Computed values

## monoclinic FeIr2 [#12]
r2SCAN meta-GGA results
principal EFG component Vzz at the Fe site: 0.80 ×10²¹ V/m²

## CdIn2S4 [I-42m], on the lattice of CdIn2Se4
DD-RSH-CAM results
calculated direct band gap: 2.699 eV
measured: unstrained CdIn2S4 (spinel, Fd-3m): smallest direct gap = 2.62 eV (300 K, allowed transition, optical)

## orthorhombic La5Ge4 [#62]
r2SCAN meta-GGA results
remark: metallic, and in good metals electrons carry most of the heat
Pugh's ratio B/G: 2.09
longitudinal elastic wave velocity (vl): 3.83 km s⁻¹
transverse sound velocity: 2.07 km s⁻¹
average speed of sound: 2.31 km s⁻¹
Debye temp.: 224 K
minimum phonon thermal conductivity: 0.47 W/mK

## monoclinic Mg5MnO6 [#12]
r2SCAN+U results
average Bader charge of Mg: 1.75 e
average Bader charge of Mn: 1.46 e
average Bader charge of O: -1.70 e

## orthorhombic barium fluoride, interstitial Li, growth conditions most conducive to defect formation
r2SCAN with HSE06 band edges results
remark: further charges may be stable
energy of defect formation with the Fermi level at the gap centre: -1.45 eV

## monoclinic In4S3Se3 [#8], neutral In vacancy (site 4 of 4), 30-atom supercell
DFT-LDA results
calculated HOMO-LUMO energy gap ΔEHL: 0.198 eV

## B2 NiGa [#221]
rSCAN results
density of electronic states g(E) within roughly 0.2 eV on either side of the Fermi level: 0.413 states/eV per atom
avg. Fermi velocity vF: 7.209 10⁵ m/s

## cubic YScPtPd [#216]
HSE06 hybrid DFT results
lowest optical-branch frequency at the BZ center (negative for an imaginary mode): 58.01 cm^-1

## rhombohedral Hf3Fe2Co7 [#166]
r2SCAN + SOC results
orbital magnetic moment of iron with spins along c: 0.071 Bohr magnetons

## monoclinic Co3GeSb5 [#10]
r2SCAN meta-GGA results
saturation magnetic polarisation Js: 0.020 T
P(EF): 5 %

## triclinic C26H28Cl2CuN4Se4 [#2]
r2SCAN+rVV10 results
average Bader charge of N: -1.31 e
average Bader charge of H: 0.07 e
average Bader charge of Cu: 1.00 e
average Bader charge of C: 0.11 e
average Bader charge of Se: 0.19 e
average Bader charge of Cl: -0.66 e

## erbium cobaltite perovskite
r2SCAN+U results
r.m.s. amplitude of vibration of oxygen parallel to the a axis at 298 K: 0.066 angstrom
rms displacement u_rms of O along [010] at T = 298 K: 0.067 angstrom
root-mean-square displacement of oxygen along the c axis at 298 K: 0.066 angstrom

## delafossite PdCoO2 [#166], ε_biax = +1.2% in the (0001) plane
vdW-DF2 results
average volume per atom: 11.6 A^3/atom

## monoclinic Cd3STe2 [#8]
TM results
average volume per atom: 31.1 A^3/atom

## orthorhombic BAlN2 [#29], ε_biax = +3% in the (001) plane
DFT (PBEsol) results
electron effective mass: 0.65 m0

## tetragonal Na2SbAs4P [#82]
r2SCAN+rVV10 results
calculated VBM–CBM gap: 0.73 eV

## double perovskite strontium copper tellurate
r2SCAN+U results
average volume per atom: 12.6 A^3/atom
measured: volume = 12.49 Å³/atom (diffraction)

## orthorhombic Al2B4N3P3 [#21]
r2SCAN meta-GGA results
calculated direct band gap: 0.849 eV

## (10-10)-oriented 6H-Ba3NiRu2O9 surface, outermost layer half a layer of Ba2Ni2, subsurface O
r2SCAN+U results
outward displacement of the outermost Ba atoms relative to the slab centre: -0.16 angstrom
outward displacement of the outermost Ni atoms relative to the slab centre: -0.56 angstrom

## R-3m Bi(01-12) on P3221 SiO2(01-11)
r2SCAN+rVV10 with HSE06 band edges results
remark: this method failed a lab check: a barrier's change between two metals on one substrate
n-type barrier height: 3.72 eV
p-type barrier height: 4.14 eV

## monoclinic platinum diphosphide [#15]
HSE06 hybrid DFT results
average volume per atom: 16.8 A^3/atom
measured: PtP2 (Pa-3): volume = 15.40 Å³/atom (diffraction)

## tetragonal Y2Pt4InAl3 [#115]
r2SCAN meta-GGA results
real part of the dielectric function at 633 nm: -7.3
ε″(633 nm): 13

## orthorhombic Pb3Mg2Se2Te3 [#71]
r2SCAN meta-GGA results
average volume per atom: 29.5 A^3/atom

## tetragonal Na2SrV4O12 [#125], temp. 300 K
r2SCAN meta-GGA results
phonon frequency below which 50% of the heat is carried for a grain size of 100 nm: 57 cm^-1